First-principles data

In₂AsBi (110) surface [I-42d], t_film = 6.9 Å / r2SCAN meta-GGA / surface energy: 0.45 J/m2
C₃H₄AgN₃ [Pna2₁] / r2SCAN+rVV10 / formation energy: 0.02 eV/atom
scheelite-type BaMoO4 [I41/a], F on O's site / r2SCAN with HSE06 band edges / zero phonon line (hole capture at charge 0): 3.98 eV / relaxation energy (hole capture at charge 0): 1.19 eV / mean phonon energy (hole capture at charge 0): 63 meV / lower bound on the Huang Rhys factor (hole capture at charge 0): 18.8 / classical barrier to nonradiative capture (hole capture at charge 0): 1.64 eV / emission peak if radiative (hole capture at charge 0): 2.79 eV
LaPtCuGe₂ [P4/nmm] / r2SCAN meta-GGA / quadrupole coupling size (Cu): 9.27 MHz / highest NQR line (Cu): 4.64 MHz
ZnIn2Se4 [Fd-3m] / DFT (PBEsol) / volume: 24.5 Å³/atom [experimental value: ZnIn2Se4 (I-4): volume 26.60 Å³/atom (diffraction)]
low-temperature LaIr₂Si₂ / r2SCAN meta-GGA / thermal pressure at 300 K (a): 3.5 MPa/K / thermal pressure at 300 K (b): 3.5 MPa/K / thermal pressure at 300 K (c): 3.1 MPa/K
PdNiSi₂ [Pmm2] / HSE06 hybrid DFT / density of states within about 0.2 eV of the Fermi level: 0.207 states/eV per atom / mean Fermi velocity: 8.599 10⁵ m/s
LaNiBN [P4/nmm], (100) surface, ending in LaNiBN over LaNiBN / r2SCAN meta-GGA / work function: 2.89 eV
MnRh₃Al₂ [P4/mmm] / r2SCAN meta-GGA / permittivity at 633 nm (ε1): -1.5 / permittivity at 633 nm (ε2): 21
LiTiO₂ [I4₁/amd] / PBEsol+DMFT at 600 K with a fixed double counting, paramagnetic / paramagnet's gap by DMFT: 0.0 eV / mass enhancement by DMFT: 1.44 / electronic heat capacity coefficient γ by DMFT, per formula unit: 4.4 mJ/(mol K²) / instantaneous local moment by DMFT: 1.376 μB / lasting local moment by DMFT: 0.21 μB
Ge2Sn3 [R3m], +3% biaxial strain in the (0001) plane / DFT (PBEsol) / lowest optical phonon at the zone centre (negative if imaginary): 28.35 cm⁻¹
SrAuZn [P-6m2] / r2SCAN meta-GGA / wavelength (dip in reflectance): 610 nm / reflectance (dip in reflectance): 52 %